DFT results

Task: estimate the DFT-r2SCAN result for intermetallic NiIr₃ (#123).
Answer: shear modulus G 194 GPa, elastic modulus 484 GPa, Poisson ratio (ν) 0.25, density ρ 19.8 g/cm^3, modulus of hydrostatic compression 322 GPa and A^U 0.38

Task: estimate the DFT-r2SCAN result for MnCo4Ni4 (I4/mmm) (remark: without LO-TO splitting).
Answer: highest optical phonon frequency at Γ 269 cm⁻¹

Q: What does MACE-MPA-0+D3(BJ) (machine-learned potential) give for Cs₂CdMgI₂Br₄ (#139)?
A: The V/N is 35.5 A^3/atom.

Q: What does r2SCAN+U give for zinc cobalt aluminum oxide (Zn₃CoAl₈O₁₆) (#115)?
A: The zz component of the Co electric-field-gradient tensor in its principal axis system is -0.114 ×10²¹ V/m², the EFG asymmetry parameter η at the Co site is 0.00, the Co quadrupolar coupling constant CQ (absolute value) is 1.16 MHz and the max. NQR freq. (Co) is 0.248 MHz.

Q: What does DFT-r2SCAN give for the (001) facet of lithium calcium zinc phosphide (Li₂Ca₃Zn₂P₄) (#12) (remark: on (001), next to Ca and P)?
A: The DFT-r2SCAN reaction barrier for H₂ dissociation starting from the free molecule and clean surface is 0.442 eV, the ΔE‡_diss(H₂*, r²SCAN) is 0.52 eV, the H₂ dissociation TS energy (r2SCAN) is 0.44 eV and the H₂ dissociated-state energy with the fragments next to each other (r2SCAN meta-GGA) is 0.40 eV.

Task: estimate the rVV10 result for TlNbOBr₄ (#5) (under 4 GPa pressure).
Answer: lowest Γ-point phonon frequency excluding acoustic modes (imaginary reported as negative) 37.40 cm⁻¹

Q: What does r2SCAN shifted to the HSE06 gap give for europium(II) thiosilicate (#4)?
A: The index of refraction at 589 nm approximately perpendicular to the bc-plane is 2.42, the refractive index nb at 589 nm is 2.47 and the n at 589 nm along the indicatrix axis 4° from the crystallographic c axis is 2.72.

Q: What does HSEsol give for zirconium chloride (#13)?
A: The unit cell dimension a is 6.661 Å, the lattice constant b is 7.794 Å, the c-axis lattice parameter is 6.219 Å and the lattice angle β is 107.44 degrees.
In experiments on it, a = 6.361, b = 7.407, c = 6.256 Å (X-ray diffraction, on the paper's own axes).

Task: estimate the r2SCAN+rVV10 and r2SCAN result for SbBO₃ (#9).
Answer: second-order elastic constant C11 92.6 GPa, second-order elastic constant C12 27.1 GPa, second-order elastic constant C13 18.0 GPa, second-order elastic constant C22 126 GPa, second-order elastic constant C23 26.8 GPa and second-order elastic constant C33 27.1 GPa

Q: What does r2SCAN with HSE06 band edges give for O vacancy in GaAl3O6 (R-3) (site 18f at 0.0 0.31 0.13, in the growth that favours it most) (remark: further charges may be stable)?
A: The defect formation energy at the valence band maximum (q = +2) is -3.90 eV, the defect formation energy at the valence band maximum (q = +1) is -0.30 eV and the defect formation energy at the valence band maximum (q = 0) is 3.75 eV.

Task: estimate the DFT-r2SCAN result for AgCuMgSnTe₄ (#82) (uniaxial strain ε = -2% along [001]).
Answer: lowest Γ-point phonon frequency excluding acoustic modes (imaginary reported as negative) 37.03 cm⁻¹

Task: estimate the r2SCAN+rVV10 result for thallium bismuth disulfide (#166).
Answer: n(S 3p) per atom summed over filled states 4.7 and normalized first moment of the occupied S 3p projected density of states about the VBM -2.73 eV